First-principles data

lanthanum indium gallium telluride La2InGaTe5 in Cmc21, No. 36 / r²SCAN+rVV10 / N(E_F) 0.13 per eV per atom
AlAs0.1875Sb0.8125/Al0.5625Ga0.4375Sb on a (110) GaSb substrate / HSE06 + SOC / conduction-band offset (Al0.5625Ga0.4375Sb minus AlAs0.1875Sb0.8125) 0.017 eV / valence-band offset (AlAs0.1875Sb0.8125 minus Al0.5625Ga0.4375Sb) -0.310 eV / theoretical E_g(AlAs0.1875Sb0.8125) 1.489 eV / theoretical E_g(Al0.5625Ga0.4375Sb) 1.196 eV
Pb5ZnS5Te in P1, neutral S vacancy (site 1 of 5), 24-atom cell, from the pure elements / MS0 (remark: doubtful: it includes the strain energy of another functional's geometry) / E_f 1.93 eV
V4O5F7 in P1 / r²SCAN+U shifted to the HSE06 gap / direct absorption edge (α = 1 μm⁻¹) 3.19 eV / theoretical absorption onset relative to the band gap 0.14 eV / direct absorption edge (α = 10 μm⁻¹) 3.24 eV / absorption coefficient at 589 nm from direct transitions 0.00 per μm / ideal solar conversion efficiency of a 0.5 micron thick PV cell without phonon-assisted absorption 2.8 %
NaYB4H16 in C2221, No. 20, (1 1 0)-oriented surface, Na termination above 3 H, from the bulk band edges / DFT (r2SCAN) / surface ionization potential 8.10 eV
ordered Hf0.5Ti0.5Ag in P4mm, No. 99 / DFT (r2SCAN) / d(log moment)/d(log volume) 5.72 / inverse volume compressibility 120 GPa
LaYW2N6 in Pc / r²SCANh / net magnetization 0.00 μB per atom
δ-PbCsI3 / r²SCAN, corrected for spin-orbit coupling / E_form -1.15 eV/atom [observed: formation enthalpy -538.9 kJ/mol (solution calorimetry in DMSO)]
LaIr2SnAs in P4/nmm / DFT (r2SCAN) / ρλ along the worst axis 45.2 ×10⁻¹⁶ Ω m²
GeSb in R-3m, No. 166 / r²SCAN+rVV10 / E_form 0.10 eV/atom
cesium strontium protactinium oxide Cs2SrPa2O7 in I4/mmm, No. 139 / DFT (r2SCAN) / V_zz(Cs) 3.04 ×10²¹ V/m² / asymmetry parameter of the electric field gradient at Cs 0.00 / Cs NQCC (absolute value) 0.252 MHz / frequency of the uppermost Cs NQR line 0.054 MHz / V_zz(Sr) -0.32 ×10²¹ V/m² / asymmetry parameter of the electric field gradient at Sr 0.00
rubidium gold telluride Rb3AuTe2 in R-3c, No. 167 / hybrid DFT (HSE06) / theoretical VBM–CBM gap 2.90 eV